DFT results

VReS3Te (space group P3m1, no. 156) by PBEsol+DMFT -> γ 12.468 mJ/(mol K²)
NbCo2Al (space group Fm-3m, no. 225), in the unit cell of NbIr2Al by PBEsol+DMFT -> γ 43.76 mJ/(mol K²)
TiTe (space group P4/nmm, no. 129) by PBEsol+DMFT -> γ 3.002 mJ/(mol K²)
MnGa4 (space group Im-3m), -1% biaxial strain in the (001) plane by PBEsol+DMFT -> γ 18.405 mJ/(mol K²) [observed: MnGa4 (Im-3m): Sommerfeld coefficient 9.15 mJ/(mol K²) (at low temperatures, by relaxation calorimetry, on several crystals glued together)]
CoCuAs (space group F-43m, no. 216) by PBEsol+DMFT -> γ 10.458 mJ/(mol K²)
MnP-type VS, under uniaxial strain of +1.6% in the [100] direction by PBEsol+DMFT -> γ 7.914 mJ/(mol K²)
W3Co (space group Pm-3n, no. 223), in the unit cell of V3Co by PBEsol+DMFT -> γ 11.812 mJ/(mol K²)
LuNiSiN (space group P4/nmm) by PBEsol+DMFT -> γ 4.120 mJ/(mol K²)
HfTi2N2 (space group Immm), at 7.5 GPa by PBEsol+DMFT -> γ 5.730 mJ/(mol K²)
VNbMoP3 (space group R3, no. 146), biaxially strained by -0.8% in the (0001) plane by PBEsol+DMFT -> γ 8.868 mJ/(mol K²)
RhIn2 (space group Fm-3m), on the lattice of AuIn2 by PBEsol+DMFT -> γ 4.407 mJ/(mol K²)
MoRh8 (space group I4/mmm, no. 139), biaxially strained by -2% in the (001) plane by PBEsol+DMFT -> γ 27.918 mJ/(mol K²)
Au2Pd2SnSb (space group I4mm, no. 107) by PBEsol+DMFT -> γ 6.228 mJ/(mol K²)
Ti3Co2Cu (space group P4/mmm, no. 123), biaxially strained by -3% in the (001) plane by PBEsol+DMFT -> γ 29.220 mJ/(mol K²)
La2Ni2O3N (space group Fmmm, no. 69) by PBEsol+DMFT -> γ 17.816 mJ/(mol K²)
RhPt2Al2 (space group C2/m, no. 12) by PBEsol+DMFT -> γ 2.675 mJ/(mol K²)
RuO3 (space group P6322, no. 182), (11-20) slab, 7.1 Å thick by PBEsol+DMFT -> γ 8.984 mJ/(mol K²)
CoSnGe (space group F-43m, no. 216) by PBEsol+DMFT -> γ 4.086 mJ/(mol K²)
TiFe4In (space group F-43m), +1.6% biaxial strain in the (111) plane by PBEsol+DMFT -> γ 67.38 mJ/(mol K²)
OsPt6Ni (space group P4/mmm) by PBEsol+DMFT -> γ 36.408 mJ/(mol K²)
MoAlC (space group P4/nmm, no. 129) by PBEsol+DMFT -> γ 3.756 mJ/(mol K²)
HfTiW2Si4 (space group Pmmm, no. 47) by PBEsol+DMFT -> γ 10.824 mJ/(mol K²)
TiN by PBEsol+DMFT -> γ 2.334 mJ/(mol K²) [observed: Sommerfeld coefficient 3.3 mJ/(mol K²) (B1, low-temperature specific heat)]
Hf2Ti2PdCu (space group Cmmm, no. 65), m/n superlattice, m = 1, n = 1 by PBEsol+DMFT -> γ 8.502 mJ/(mol K²)
NiSiP2 (space group Ima2, no. 46) by PBEsol+DMFT -> γ 6.176 mJ/(mol K²)
LaTiAgN (space group Cmcm) by PBEsol+DMFT -> γ 7.224 mJ/(mol K²)
Hf2TiN2 (space group C2/m), (001) surface, 5.6 Å film by PBEsol+DMFT -> γ 6.430 mJ/(mol K²)
Ti3VS8 (space group Immm, no. 71) by PBEsol+DMFT -> γ 26.87 mJ/(mol K²)
Cr3Se4 (space group R-3) by PBEsol+DMFT -> γ 12.054 mJ/(mol K²)
NbAu2 (space group Immm, no. 71) by PBEsol+DMFT -> γ 4.344 mJ/(mol K²)
MoRu3Co2 (space group P-6m2, no. 187) by PBEsol+DMFT -> γ 37.644 mJ/(mol K²)
PdNb2Se6 (space group C2/m), -1.5% biaxial strain in the (100) plane by PBEsol+DMFT -> γ 5.004 mJ/(mol K²)